Task: estimate the r²SCAN result for orthorhombic TlIn2NpO8 (space group Cmmm, #65).
Answer: theoretical Eg^dir 1.04 eV and theoretical electronic band gap Eg with SOC included 0.62 eV

Q: What does LDA give for K2SI3Br3 (space group Fmm2)?
A: The mean atomic volume is 31.1 Å³/atom.

Task: estimate the PET-OMAD-S (machine-learned potential) result for NaIn3P2S2 (space group P-4m2).
Answer: c44 11.28 GPa, νH 0.350, speed of sound (longitudinal, polycrystalline) 4.113 km/s, transverse sound velocity vt of the polycrystalline aggregate 1.973 km/s and Debye temperature ΘD from the average sound velocity 222.6 K

Q: What does MACE-MPA-0 (machine-learned potential) give for Bi2InSbTe6 (space group Imm2)?
A: The mean atomic volume is 33.6 Å³/atom.

Q: What does r²SCAN with HSE06 band edges give for a magnesium interstitial in orthorhombic MgHf2O5 (space group Cmcm, #63) (at the chemical potential limit most favorable to the defect) (remark: further charges may be stable)?
A: The charge-state +2 formation energy (EF at the VB maximum) is -8.12 eV, the charge-state +1 formation energy (EF at the VB maximum) is -2.71 eV and the charge-state 0 formation energy (EF at the VB maximum) is 2.65 eV.

Task: estimate the AM05 result for normal spinel Zn2SnO4 (space group Fd-3m, #227) (in the unit cell of Zn2PbO4) (remark: without LO-TO splitting).
Answer: highest Γ-point phonon frequency 612 1/cm
As measured, unstrained Zn2SnO4 (inverse spinel, Fd-3m) has a highest zone-centre phonon of 667 cm⁻¹ (ceramic, 300 K, Raman spectroscopy).

Task: estimate the r²SCAN result for V4RuIr5 (space group P4/mmm).
Answer: theoretical electronic band gap Eg with SOC included 0.00 eV

Q: What does r²SCAN give for orthorhombic Ti2PtSi2 (space group Immm, #71)?
A: The density of states at the Fermi level with spin-orbit coupling is 0.65 per eV per atom and the E_coh (SOC) is 5.62 eV atom⁻¹.

Q: What does r²SCAN give for BaSr2MgSi2O8 (space group P-3m1)?
A: The static dielectric constant κ is 15.5.

Task: estimate the r²SCAN+U result for V12O29 (space group C2/m).
Answer: K0 81 GPa

Task: estimate the r²SCAN result for KIrF5 (space group C2/c).
Answer: formation energy relative to the convex hull 0.0 meV/atom, crystal binding energy relative to isolated atoms 3.92 eV atom⁻¹, calculated density 5.07 g cm⁻³, formation enthalpy with spin-orbit coupling -2.171 eV atom⁻¹ and E_coh (SOC) 3.83 eV atom⁻¹

Q: What does r²SCAN give for cubic BaRhZn3 (space group Pm-3m, #221)?
A: The bare Drude plasma energy is 4.35 eV, the position of the lowest plasmon resonance is 10.45 eV, the solar absorptance of an opaque sample is 57 %, the luminous transmittance of a 10 nm thick film is 43 % and the mean ε2 over 800–2500 nm (interband only, no Drude term) is 6.2.

Task: estimate the HSE06 result for Ra2ThMoO6 (space group Fm-3m).
Answer: largest site-resolved magnetic moment 1.05 μ_B, magnetization 0.00 T and E(lowest non-FM order) − E(FM) -36 meV per magnetic atom

Q: What does r²SCAN+U give for cubic Ra2FePuO6 (space group Fm-3m, #225)?
A: The site-projected magnetic moment of Fe is 3.98 μ_B, the site-projected magnetic moment of Pu is 3.00 μ_B and the site-projected magnetic moment of O is 0.04 μ_B.

Q: What does r²SCAN give for Sr8In2Al (space group Immm)?
A: The nearest-neighbour bond length d(Sr–Al) is 3.35 Å, the nearest-neighbour bond length d(Sr–In) is 3.60 Å and the shortest Sr–Sr bond length is 3.63 Å.

Q: What does HSE06 give for rock salt YN (space group Fm-3m, #225) ((001) in-plane biaxial strain of +1%)?
A: The theoretical minimum direct band gap is 1.547 eV, the ΔE vs. the undeformed cell is 3.291 meV/atom and the half-trace of the in-plane stress tensor (compression negative) is 3.535 GPa.
Experimentally, unstrained YN (Fm-3m) has a smallest direct gap of 1.45 eV (powder, optical absorption edge).

Task: estimate the r²SCAN+rVV10 result for monoclinic As2Se3 (space group P2_1/c, #14) (600 K).
Answer: phonon thermal conductivity along the a axis 0.85 W/mK, b-axis lattice thermal conductivity 0.36 W/mK and κph ∥ c 1.6 W/mK

Task: estimate the HSE06 result for Si on O's site in amorphous HfAl2O5 (mean over sites) (remark: this method missed its lab check; a learned potential made the glass).
Answer: vertical (Franck–Condon) -1 → 0 transition level above the VBM 2.87 eV, vertical transition level (-1 → 0), depth below the conduction band minimum 2.86 eV, vertical (Franck–Condon) -2 → -1 transition level above the VBM 3.04 eV and vertical transition level (-2 → -1), depth below the conduction band minimum 2.69 eV

Task: estimate the r²SCAN+rVV10 result for BaGa2As2 (space group P21/c) (at 600 K).
Answer: frequency below which phonons contribute 50% of κL 34 1/cm and frequency below which phonons contribute 90% of κL 83 1/cm

Task: estimate the r²SCAN+rVV10 result for a RuAl(110)/TaSi2(0001) (C40 type) stack (remark: this method failed its lab check).
Answer: interface separation energy 4.83 J m-2, work of adhesion (limited to the metal's work of cohesion) 4.83 J m-2 and contact angle (CA) 38 deg

Task: estimate the HSE06 + spin-orbit coupling result for Si0.09375Ge0.90625/Hg0.3125Zn0.6875S on Ge(110).
Answer: valence band offset Ev(first layer) − Ev(second layer) 1.60 eV, theoretical band gap of the first layer 0.749 eV and theoretical band gap of the second layer 1.91 eV

Q: What does r²SCAN+rVV10 give for tetragonal NpOCl4 (space group I4/m, #87) (300 K)?
A: The cubic force at classical thermal amplitudes (% of harmonic) is 19, the four-phonon percentage of the total scattering rate of heat-carrying phonons is 23 and the percentage of lattice thermal conductivity from wave-like tunnelling is 4.

Task: estimate the HSE06 result for Cs2LiIrF6 (space group Fm-3m).
Answer: theoretical energy band gap 4.41 eV

Q: What does r²SCAN+U+rVV10 and HSE06 give for triclinic C4H12Cu3Mo2N2O10 (space group P-1, #2)?
A: The static dielectric constant κ is 6.5.